Calculated properties

Ag2CuPdCl6 in P1
functional: r2SCAN+rVV10
magnetization M: 0.00 μ_B/atom

Li2FeF6 in #136
functional: r2SCAN+U
magnetization M: 0.00 μ_B/atom

FeIr4In3 in #123, (001) biaxial strain, ε = +2.4%
functional: PBEsol+SOC
magnetization M: 0.53 μ_B/atom

CsNaPdTe2 in #36
functional: r2SCAN+rVV10
magnetization M: 0.00 μ_B/atom

GeVO2 in #166
functional: r2SCAN meta-GGA
magnetization M: 0.00 μ_B/atom

Ca2YbReO6 in P21/c
functional: r2SCAN meta-GGA
magnetization M: 0.10 μ_B/atom

CeSn in #221
functional: r2SCAN meta-GGA
magnetization M: 0.67 μ_B/atom

Co2Ni3 in #139, cell parameters taken from Rh2Ni3
functional: DFT (PBEsol)
remark: doubtful
magnetization M: 1.11 μ_B/atom

Nb7S12 in #12
functional: r2SCAN+rVV10
magnetization M: 0.00 μ_B/atom

Fe7Sn in #139
functional: DFT-LDA
magnetization M: 1.76 μ_B/atom

TiCr2S6 in C2/m, +1.5% uniaxial strain along [010]
functional: DFT-LDA
magnetization M: 0.49 μ_B/atom

Pd14CuAl in #38
functional: r2SCAN meta-GGA
magnetization M: 0.20 μ_B/atom

NiIr2Zn in #12
functional: r2SCAN meta-GGA
magnetization M: 0.32 μ_B/atom

BaCoBi2 in #63, AFM, alternating (100) planes
functional: DFT (PBEsol)
magnetization M: 0.00 μ_B/atom

TaMnAl in #74
functional: r2SCAN meta-GGA
magnetization M: 0.00 μ_B/atom

GdScO3(001) surface in #11, film thickness 12.0 Å
functional: HSE12s
magnetization M: 1.40 μ_B/atom

PaZr4S8 in #166
functional: r2SCAN meta-GGA
magnetization M: 0.05 μ_B/atom

Y2FeC2(001) surface in #12, film thickness 5.6 Å
functional: r2SCAN meta-GGA
remark: doubtful: the cell isn't fully relaxed
magnetization M: 0.44 μ_B/atom

Li4GaIrO6 in #5
functional: r2SCAN meta-GGA
magnetization M: 0.00 μ_B/atom

CrFe in #67
functional: r2SCAN meta-GGA
magnetization M: 0.00 μ_B/atom
expt.: Fe0.5Cr0.5 (alloy, Im-3m): saturation moment per atom = 0.93 μB (saturation magnetisation at 0 K)

InMoO4(O2) in #14
functional: r2SCAN+rVV10
magnetization M: 0.00 μ_B/atom

NpIBrF in R3m
functional: r2SCAN+rVV10
magnetization M: 1.00 μ_B/atom

YCu3Pd4O12 in #204
functional: r2SCAN+U
magnetization M: 0.16 μ_B/atom

Ge2Te3 in #194
functional: rev-vdW-DF2
magnetization M: 0.00 μ_B/atom

Fe4Co2PtNi3 in #38
functional: r2SCAN meta-GGA
magnetization M: 1.78 μ_B/atom

PaPuCl5 in #11
functional: r2SCAN+rVV10
magnetization M: 1.14 μ_B/atom

La3GaSn2 in #62
functional: r2SCAN meta-GGA
magnetization M: 0.00 μ_B/atom

GaHf2O4 in Pm
functional: r2SCAN meta-GGA
magnetization M: 0.00 μ_B/atom

ZrAu in #129
functional: DFT-LDA
magnetization M: 0.00 μ_B/atom

VMo4GeB2 in I4/mcm
functional: r2SCAN meta-GGA
magnetization M: 0.00 μ_B/atom

NpSbTe in P4/nmm
functional: DFT-LDA
magnetization M: 1.24 μ_B/atom

Mn3ZnN antiperovskite
functional: r2SCAN meta-GGA
magnetization M: 0.00 μ_B/atom